DFT results

Within r²SCAN+rVV10 and r²SCAN, As2P (Cm) is found to have a strongest IR peak position of 317 cm^-1, an integrated molar absorption coefficient of the strongest IR band of 11.8 km/mol, an infrared intensity sum of 35.7 km/mol and a frequency of the highest polar LO mode of 384 cm^-1.
non-crystalline 37.9In2O3–33.1ZnO–29SnO2 (mol%) was studied in r²SCAN+rVV10 (remark: a learned potential made the glass), where its harmonic lattice specific heat C_V at 100 K equals 0.174 J/g·K, its harmonic lattice specific heat C_V at 150 K equals 0.252 J/g·K, its harmonic lattice specific heat C_V at 200 K equals 0.311 J/g·K, its harmonic lattice specific heat C_V at 250 K equals 0.353 J/g·K, its harmonic lattice specific heat C_V at 300 K equals 0.384 J/g·K and its harmonic lattice specific heat C_V at 400 K equals 0.422 J/g·K.
Rb2Sm2ZrSe6 (C2/m) was studied in r²SCAN+rVV10 shifted to the HSE06 gap, where its long-wavelength refractive index equals 2.38, its ε_∞ equals 5.68, its refractive index at 589 nm equals 2.63, its static electronic birefringence equals 0.219, its birefringence value (Δn) at λ = 589 nm equals 0.359 and its photon energy hν at the 1 per micron onset of direct absorption equals 2.86 eV.
NiCrV4O12 (P1) was studied in r²SCAN+U, where its formation energy per atom equals -2.21 eV/atom.
Within HSE06, Na2CeCu2Se4 (C2/m) is found to have a calculated min. direct gap of 1.18 eV, a calculated energy gap including spin-orbit interaction of 0.92 eV and a calculated E_g^dir (with SOC) of 1.09 eV.
Within HSE06, the (001) surface of LaCuNb2O7Br (P4/mmm) (ending in half a plane of CuBr over O, from the bulk band edges) is found to have a surface electron affinity of 5.96 eV.
TlLaP2S6 (P2_1/c) was studied in r²SCAN+rVV10, where its V_zz(Tl) equals 5.05 ×10²¹ V/m², its EFG asymmetry parameter η at the Tl site equals 0.46, its V_zz(La) equals 3.62 ×10²¹ V/m², its EFG asymmetry parameter η at the La site equals 0.65, its size of the La NMR quadrupolar coupling C_Q equals 18.0 MHz and its La NQR frequency ν_NQR (highest line) equals 3.69 MHz.
Within r²SCAN+rVV10, Ba3La2YTe6 (C2/m) is found to have a Fermi-level density of states g(E_F) in the presence of SOC of 0.50 per eV per atom.
Sr6SnO8 (Fm-3m) (for T = 300 K) was studied in r2SCAN, where its median phonon MFP for thermal transport equals 56 nm, its median heat-carrier speed equals 3.1 km/s and its median lifetime of heat-carrying phonons equals 15 ps.
Within PBEsol, Zn2SSe (P-4m2) is found to have a cell volume per atom of 20.8 Å3/atom.
Rb3NaFe2Cl8 (C2/m) was studied in r²SCAN+U+rVV10, where its V_zz(Na) equals -0.34 ×10²¹ V/m², its EFG asymmetry parameter η at the Na site equals 0.29, its size of the Na NMR quadrupolar coupling C_Q equals 0.859 MHz, its Na NQR frequency ν_NQR (highest line) equals 0.435 MHz, its V_zz(Fe) equals 17.4 ×10²¹ V/m² and its EFG asymmetry parameter η at the Fe site equals 0.06.
CuFeS2 (I-42d) was studied in BEEF-vdW, where its longitudinal velocity of sound equals 4.99 km/s, its v_T equals 2.42 km/s and its Debye temperature T_D equals 304 K. As measured, it has a longitudinal speed of sound of 4.72 km/s (tetragonal chalcopyrite, ceramic, 300 K, ultrasonic 5 MHz transducer), a transverse speed of sound of 2.536 km/s (tetragonal chalcopyrite, ceramic, 300 K, ultrasonic 5 MHz transducer) and a Debye temperature of 294 K (chalcopyrite).
C7H14N4OS (P-1) was studied in HSE06, where its calculated min. direct gap equals 3.68 eV and its calculated energy gap including spin-orbit interaction equals 3.64 eV.
Within HSE06, C12H30N2O7 (R3) is found to have a calculated min. direct gap of 6.65 eV and a calculated energy gap including spin-orbit interaction of 6.59 eV.
BaCaSbF (P4/nmm) was studied in SevenNet-l3i5+D3(BJ) (machine-learned potential) (remark: doubtful: it relaxed to a cell whose proportions differ from the given one's by over 8%), where its formation energy per atom equals -2.05 eV/atom.
Within r²SCAN+rVV10, PbO on MoSi2N4 is found to have an adhesion energy of 13.0 meV Å⁻², an interlayer distance d of 3.63 Å and an interface dipole barrier of 0.138 eV.
Sc8Rh2Al (Imm2) was studied in r2SCAN, where its mean Bader effective charge Q_B of Sc equals 1.26 e, its mean Bader effective charge Q_B of Rh equals -3.65 e and its mean Bader effective charge Q_B of Al equals -2.76 e.
TlSrVO4 (P212121) was studied in r2SCAN, where its elastic constant C11 equals 110 GPa, its elastic constant C12 equals 37.3 GPa, its elastic constant C13 equals 46.6 GPa, its elastic constant C22 equals 118 GPa, its elastic constant C23 equals 37.2 GPa and its elastic constant C33 equals 112 GPa.
Within r²SCAN+rVV10, P63/mmc BN(0001) on Fm-3m TaC(100) (remark: an idealized interface; this method failed its lab check) is found to have an inverse interfacial capacitance density in the static limit of 0.7 m²/F and a relaxed-ion EOT penalty of 0.2 Å.
Within r2SCAN, La2PtCu2 (C2/m) is found to have a bulk resistivity times mean free path along the axis where the product is largest of 27.3 ×10⁻¹⁶ Ω m².
ScMgRh2Ga2 (P-3m1) was studied in r2SCAN, where its calculated E_g equals 0.00 eV.
FeCoAl12 (Amm2) was studied in r2SCAN, where its average Bader volume per Fe atom equals 31.1 Å³, its average Bader volume per Co atom equals 30.1 Å³ and its average Bader volume per Al atom equals 12.0 Å³.
NiCo2CuSn4 (C2/m) was studied in SG4, where its mean density of states in a window of roughly ±0.2 eV centred on E_F equals 0.626 states/eV per atom.
Within HSE06 with spin–orbit coupling, electrons in Na2Mg2RuH8 (Pbam) is found to have a 600 K Seebeck coefficient when doped to 1e+18 carriers per cubic centimeter of -657 μV/K, a 600 K Seebeck coefficient when doped to 1e+19 carriers per cubic centimeter of -459 μV/K, a 600 K Seebeck coefficient when doped to 1e+20 carriers per cubic centimeter of -262 μV/K and a 600 K Seebeck coefficient when doped to 1e+21 carriers per cubic centimeter of -89 μV/K.
Within r2SCAN, Tl2PbCr2O8 (R-3m) is found to have an average Bader volume per Tl atom of 25.5 Å³, an average Bader volume per Pb atom of 20.8 Å³, an average Bader volume per Cr atom of 7.1 Å³ and an average Bader volume per O atom of 15.1 Å³.
Within r2SCAN, Fr2PuO4 (I4/mmm) is found to have a formation energy per atom of -2.40 eV/atom.
Within HSE06, the (100) surface of MnSiN2 (Pna21) (ending in N over MnSi, from the bulk band edges) is found to have a surface electron affinity of 1.58 eV.
YCo2Zn5 (Immm) was studied in r2SCAN, where its mean Bader effective charge Q_B of Y equals 1.67 e, its mean Bader effective charge Q_B of Co equals -0.58 e and its mean Bader effective charge Q_B of Zn equals -0.10 e.
YNi3Cu2 (P6/mmm) was studied in PBEsol, where its frequency of the lowest Γ-point optical mode (negative values denote imaginary frequencies) equals 64.04 cm^-1.
Within r2SCAN, MnGaB (Cmmm) is found to have a Mn phonon band center of 237 cm^-1, a Ga phonon band center of 141 cm^-1 and a B phonon band center of 590 cm^-1.
The Ag_La defect in La3AgSiS7 (P6_3) was studied in HSE06 (remark: further charges may be stable), where its acceptor level (0/-) above E_v equals 0.55 eV, its acceptor level (0/-) below E_c equals 2.25 eV, its double acceptor level (-/2-) above E_v equals 0.86 eV and its double acceptor level (-/2-) below E_c equals 1.94 eV.
Within r²SCANh, TlAg16Ga7Al8S32 (I-4) is found to have a cell volume per atom of 21.6 Å3/atom.